| crystal | space group | system | functional | remark | result | measured |
|---|---|---|---|---|---|---|
| tetragonal NaSrN | P4/nmm, #129 | - | r2SCAN | - | ρ_calc 4.04 g/cm^3; E_coh 2.75 eV atom⁻¹ | - |
| rock-salt NaCl | - | - | PBE | - | static dielectric constant κ 6.3 | static permittivity = 5.9 (halite, 100 Hz to 10 MHz) |
| orthorhombic EuRhO3 | Pnma, #62 | - | PBE | - | magnetic moment 1.20 μ_B/atom | - |
| orthorhombic Mn5Ge3N8 | P222_1, #17 | - | r2SCAN | - | site magnetic moment (max.) 3.77 μ_B; spontaneous magnetization 0.19 T; absolute DOS spin polarization at E_F 100 %; energetic preference for ferromagnetism over the lowest-lying alternative ordering -265 meV per magnetic atom | - |
| cubic TaWMo2 | F-43m, #216 | - | PBEsol | - | lowest zone-center optical phonon frequency (negative if imaginary) 187.8 cm^-1; electron-phonon mass enhancement parameter λ 0.256; 300 K electron mean free path 17.79 nm | - |
| trigonal Fe(CN)2 | P-31m, #162 | - | r2SCAN | - | ρ_calc 2.80 g/cm^3; formation energy ΔE_cp relative to the most competing phases 282 meV per atom; E_coh 5.67 eV atom⁻¹ | Fe(CN)2 (amorphous): density = 1.601 g/cm³ (298 K) |
| tetragonal KLiTe | P4/nmm, #129 | under 2 GPa pressure | GW (G0W0@PBEsol) | - | computed direct band gap 4.158 eV | - |
| trigonal CoNiBeSi2 | P3m1, #156 | - | PBEsol | - | ρ(300 K) 7.2 μΩ cm | - |
| orthorhombic RbSrHfF7 | Cmcm, #63 | - | r2SCAN | - | ρ_calc 4.50 g/cm^3; formation energy ΔE_cp relative to the most competing phases 19 meV per atom; E_coh 5.47 eV atom⁻¹ | - |
| WC-type NbN | P-6m2 | - | PBEsol | - | mean density of states in a window of roughly ±0.4 eV centred on E_F 0.133 states/eV per atom; directionally averaged bare plasma frequency 1.652 eV; in-plane Drude plasma frequency 1.764 eV; intraband plasma frequency ω_p (E ∥ c) 1.401 eV; direction-averaged ρλ 57.10 10⁻¹⁶ Ω m²; bulk resistivity × MFP, basal plane 51.02 10⁻¹⁶ Ω m² | NbN (Fm-3m): plasma energy = 10.6 eV (film, ellipsometry) |
| hexagonal K3ScSi2O7 | P6_3/mmc, #194 | - | r2SCAN | - | magnetic moment 0.00 μ_B/atom | - |
| RbScF4 | Pmmn | - | r2SCAN+rVV10 | - | ρ_calc 3.55 g/cm^3; formation energy ΔE_cp relative to the most competing phases 29 meV per atom; E_coh 5.35 eV atom⁻¹ | - |
| orthorhombic InAlAsSb | Pmm2, #25 | biaxial ε_∥ = +2.4%, (001) plane | PW91 | - | lowest zone-center optical phonon frequency (negative if imaginary) 60.12 cm^-1 | - |
| orthorhombic K2NiP2 | Cmcm, #63 | - | r2SCAN | - | ρ_calc 2.71 g/cm^3; E_coh 3.21 eV atom⁻¹ | - |
| hexagonal Sc2Zr2CuP4 | P-6m2, #187 | - | r2SCAN | - | E_form -1.42 eV atom⁻¹ | - |
| monoclinic PbCdS2 | Cm, #8 | - | r2SCAN | - | ρ_calc 6.21 g/cm^3 | - |
| orthorhombic BaCu3TeS2 | Ama2, #40 | - | r2SCAN | - | spin polarization of the current (negative for minority spin) 0.0 %; minimum plasma frequency over all directions 1.25 eV; maximum directional plasma frequency ω_p,max 3.44 eV; ρ_0λ 35.9 10⁻¹⁶ Ω m²; ρ_0λ along the optimal transport axis 19.1 10⁻¹⁶ Ω m²; ρλ along the worst axis 81.8 10⁻¹⁶ Ω m² | - |
| NiSi2 | Fm-3m | at 2 GPa | GFN1-xTB (tight binding) | without LO-TO splitting | highest Γ-point phonon frequency 205 cm^-1 | - |
| dolomite CaMgC2O6 | - | - | PBEsol | - | lowest zone-center optical phonon frequency (negative if imaginary) 150.8 cm^-1; orientation-averaged phonon thermal conductivity at 300 K 6.838 W/(m·K); in-plane (⊥ c) lattice thermal conductivity at 300 K 7.279 W/(m·K); lattice contribution to the c-axis thermal conductivity at 300 K 5.958 W/(m·K); isotopically pure lattice thermal conductivity κ_pure at 300 K, averaged over x, y and z 6.881 W/(m·K) | thermal conductivity = 5.5 W/(m K) (dolomite, polycrystal, 298 K, average over crystal orientations), thermal conductivity = 4.7 W/(m K) (dolomite, single crystal, in the basal plane, 298 K), thermal conductivity = 4.3 W/(m K) (dolomite, single crystal, along c, 298 K) |
| monoclinic Tl2CoI4 | P2_1, #4 | - | r2SCAN+U | - | ρ_calc 5.63 g/cm^3; formation energy ΔE_cp relative to the most competing phases -22 meV per atom | - |
| zinc-blende CdSe | F-43m, #216 | biaxial ε_∥ = +2.4%, (001) plane | PBEsol | - | lowest zone-center optical phonon frequency (negative if imaginary) 159.6 cm^-1; orientation-averaged phonon thermal conductivity at 300 K 8.532 W/(m·K); in-plane (⊥ c) lattice thermal conductivity at 300 K 8.751 W/(m·K); lattice contribution to the c-axis thermal conductivity at 300 K 8.096 W/(m·K); isotopically pure lattice thermal conductivity κ_pure at 300 K, averaged over x, y and z 8.796 W/(m·K) | unstrained CdSe (P63mc): thermal conductivity = 0.063 W/(cm K) (300 K); unstrained CdSe (hexagonal, point group 6mm, P63mc): thermal conductivity = 6.2 W/(m K) (single crystal, in the basal plane, 293 K), thermal conductivity = 6.9 W/(m K) (single crystal, along c, 293 K) |
| cubic Rb2YInF6 | Fm-3m, #225 | - | HSE06 | - | computed E_g^dir 4.39 eV | - |
| orthorhombic PdSeS | P2_12_12_1, #19 | - | rev-vdW-DF2 | - | E_form -0.28 eV atom⁻¹ | - |
| rhombohedral K2SnBr6 | R3, #146 | - | r2SCAN+rVV10 | - | magnetic moment 0.00 μ_B/atom | - |
| orthorhombic Co2Rh2CuB2 | Cmmm, #65 | - | PBEsol | - | ρ(300 K) 23.5 μΩ cm | - |
| RbMoF4 | P4/mbm | - | r2SCAN | - | ρ_calc 4.15 g/cm^3; E_coh 4.42 eV atom⁻¹ | - |
| trigonal TaTiMo | P3m1, #156 | using the TaWMo cell parameters | PBEsol | - | ρ(300 K) 24.8 μΩ cm | - |
| Sr2CrVO6 | Fm-3m | - | r2SCAN+rVV10 | - | spontaneous magnetization 0.00 T | - |
| Nb3V4Pd | Im-3m | - | r2SCAN+rVV10, for the best-conducting or the mean polarisation | - | energy ħω_pl of the lowest plasma resonance (highest-conductivity or mean polarisation) 10.78 eV | - |
| monoclinic Ca3Ti2N6 | C2/m, #12 | - | r2SCAN | - | site magnetic moment (max.) 0.34 μ_B; spontaneous magnetization 0.00 T; energetic preference for ferromagnetism over the lowest-lying alternative ordering -42 meV per magnetic atom | - |
| LaCdGa | P63mc | - | PBEsol, from the Fermi surface | - | average plasma frequency ω_p 1.36 eV | - |
| pyrochroite Mn(OH)2 | P-3m1 | - | r2SCAN+rVV10 | - | area-normalized exfoliation energy 37.7 meV Å⁻²; E_exf (no vdW term) 22.4 meV Å⁻² | - |